When K2LiSbS4 [I-42m, No. 121] is calculated with HSE06, the computed band gap is 3.50 eV.
We ran r2SCAN on CaY2MgO [P4/mmm, No. 123] and found that its field gradient Vzz (Mg) is -0.24 ×10²¹ V/m², its field gradient's asymmetry (Mg) is 0.00, its quadrupole coupling size (Mg) is 1.17 MHz, its highest NQR line (Mg) is 0.352 MHz, its field gradient Vzz (O) is -0.21 ×10²¹ V/m² and its field gradient's asymmetry (O) is 0.00.
We ran r2SCAN on Ba3Y2O6 [Pbam, No. 55] and found that its bulk over shear modulus is 2.25, its longitudinal sound speed is 4.75 km/s, its transverse sound speed is 2.51 km/s, its mean sound speed is 2.81 km/s, its Debye temperature is 319 K and its minimum lattice thermal conductivity is 0.79 W/(m K).
We ran GW (G0W0@PBEsol) on Al [Im-3m, No. 229] (at 5 GPa) and found that its computed band gap is 0.00 eV. As measured, Al (Fm-3m) at ambient pressure has a band gap of 0 eV (a metal, no gap).
We ran r²SCANh on cubic Na2WO4 and found that its computed band gap is 6.67 eV.
When Au5Ga2Al2 [P-1] is calculated with r2SCAN, the mean Bader charge (Au) is -0.99 e, the mean Bader charge (Ga) is 0.61 e and the mean Bader charge (Al) is 1.86 e.
When Sc3MnRh4 [R-3m] is calculated with r2SCAN, the nearest neighbours (Sc–Rh) is 2.66 Å and the nearest neighbours (Mn–Rh) is 2.73 Å.
We ran r²SCAN+U on Pb2UF8 [I4/mmm, No. 139] and found that its field gradient Vzz (Pb) is 3.12 ×10²¹ V/m², its field gradient's asymmetry (Pb) is 0.13, its field gradient Vzz (F) is -3.48 ×10²¹ V/m² and its field gradient's asymmetry (F) is 0.71.
When LaRuIrAsP [C222, No. 21] is calculated with r²SCAN+SOC, the density of states within about 0.4 eV of the Fermi level is 0.467 states/eV per atom and the energy relative to the C2221 order is 6.890 meV/atom.
When MgTe [F-43m, No. 216] is calculated with r²SCAN+rVV10, the volume is 33.4 Å³/atom. Experiment gives MgTe (P63mc) a volume of 33.00 Å³/atom (diffraction).
When NbV2C2 [R-3m, No. 166] is calculated with r2SCAN, the interband ε2 (0.5 eV) is 57, the interband ε2 (0.75 eV) is 34, the interband ε2 (1 eV) is 28, the interband ε2 (1.25 eV) is 32, the interband ε2 (1.5 eV) is 28 and the interband ε2 (2 eV) is 24.
When K3U4O12 [R-3m, No. 166] is calculated with r²SCAN+U, the field gradient Vzz (K) is 0.40 ×10²¹ V/m², the field gradient's asymmetry (K) is 0.37, the quadrupole coupling size (K) is 0.590 MHz and the highest NQR line (K) is 0.302 MHz.
We ran r2SCAN on YAg/4H-SiC(000-1) and found that its interface energy is 1.23 J/m².
When Mo2FeNi6 [C2/m] is calculated with r2SCAN, the net magnetic moment is 0.00 μB/atom.
When Y11Au4Al9 [Cmmm, No. 65] is calculated with r2SCAN, the states at the Fermi level per eV per atom of its element (Y 4d) is 0.72, the states at the Fermi level per eV per atom of its element (Au 5d) is 0.081 and the states at the Fermi level per eV per atom of its element (Al 3p) is 0.30.
We ran HSE06 on Mg6S3OSe2 [P1, No. 1] and found that its volume is 21.4 Å³/atom.
When SrAg3Ga3 [P2_1/m, No. 11] is calculated with r2SCAN, the plasma frequency is 4.28 eV, the rms Fermi velocity is 6.29 ×10⁵ m/s, the resistivity times mean free path is 18.0 ×10⁻¹⁶ Ω m², the lowest plasma frequency is 3.48 eV, the highest plasma frequency is 5.13 eV and the resistivity times mean free path along best axis is 12.9 ×10⁻¹⁶ Ω m².
When Cs3La2YO6 [C2/m, No. 12] is calculated with r2SCAN, the hole mass (at 17° from [10−1]) is 1.8 m_e, the hole mass (along b) is 4.0 m_e and the hole mass (at 10° from [101]) is 8.9 m_e.
When Ti6Si2BC [C2/m, No. 12] (-1% biaxial strain in the (001) plane) is calculated with MACE-MPA-0 (machine-learned potential), the energy relative to the unstrained cell is 2.314 meV/atom and the mean in-plane stress, positive in tension is -2.726 GPa.
When 2H-AgAlO2 (+1.5% uniaxial strain along [1-100]) is calculated with PBEsol, the lowest optical phonon at the zone centre (negative if imaginary) is 50.86 cm⁻¹, the mean lattice thermal conductivity at 300 K is 37.71 W/(m K), the lattice thermal conductivity across the c axis at 300 K is 40.27 W/(m K), the lattice thermal conductivity along the c axis at 300 K is 32.59 W/(m K) and the mean lattice thermal conductivity at 300 K with a single isotope of each element is 38.19 W/(m K).
We ran r²SCAN+U on ZnCoO3 [P-1, No. 2] and found that its bulk modulus is 192 GPa.
When BeGeSb2 [I-42d, No. 122] is calculated with r²SCAN+rVV10, the shear modulus is 41.7 GPa, the Young's modulus is 101 GPa, the Poisson ratio is 0.22, the density is 5.38 g/cm³, the hydrostatic bulk modulus is 59.9 GPa and the universal anisotropy index is 0.32.
We ran r²SCAN+rVV10 with HSE06 band edges on the ferroelectric orthorhombic HfO2(110)/Cu2SiS3(010) interface and found that its valence offset (film less substrate) is -3.65 eV and its conduction offset (film less substrate) is -0.11 eV.
When BaPtSn3 [I4mm, No. 107] is calculated with PBEsol + spin-orbit coupling, the phonon energy below which half of the resistivity at 77 K lies is 9.5 meV.
We ran HSE06 on RbLi(BH4)2 [Cmc2_1, No. 36] and found that its computed least direct gap is 7.29 eV and its computed band gap with spin-orbit coupling is 7.10 eV.
When InGa6TcSi8O28 [P1, No. 1] is calculated with r2SCAN, the formation energy is -2.48 eV/atom.
When YTaIr2Al [I-4m2, No. 119] is calculated with r2SCAN, the nearest neighbours (Ir–Al) is 2.57 Å, the nearest neighbours (Ta–Ir) is 2.57 Å and the nearest neighbours (Y–Ir) is 3.18 Å.
When amorphous indium-germanium-selenium (12 at.% In, 23 at.% Ge and 65 at.% Se) is calculated with r²SCAN with HSE06's shift (remark: a learned potential made the glass), the refractive index at 1550 nm is 2.514.
When AgAuSe2 [C2/m] is calculated with HISS (remark: doubtful: it relaxed to a cell whose proportions differ from the given one's by over 8%), the lowest optical phonon at the zone centre (negative if imaginary) is 40.79 cm⁻¹.
When PdTe2 [P-3m1, No. 164] (-3% biaxial strain in the (10-10) plane) is calculated with r²SCAN+SOC, the volume is 24.4 Å³/atom. When unstrained PdTe2 (P-3m1) is measured, the volume is 23.90 Å³/atom (113 K, diffraction).
When Sr2FeNbO6 [P2_1/c, No. 14] is calculated with r²SCAN+U, the nearest neighbours (Nb–O) is 1.98 Å, the nearest neighbours (Fe–O) is 2.02 Å and the nearest neighbours (Sr–O) is 2.56 Å.
We ran MS1 on Mg6PtIn2 [P-62m, No. 189] (remark: doubtful) and found that its density of states within about 0.2 eV of the Fermi level is 0.319 states/eV per atom.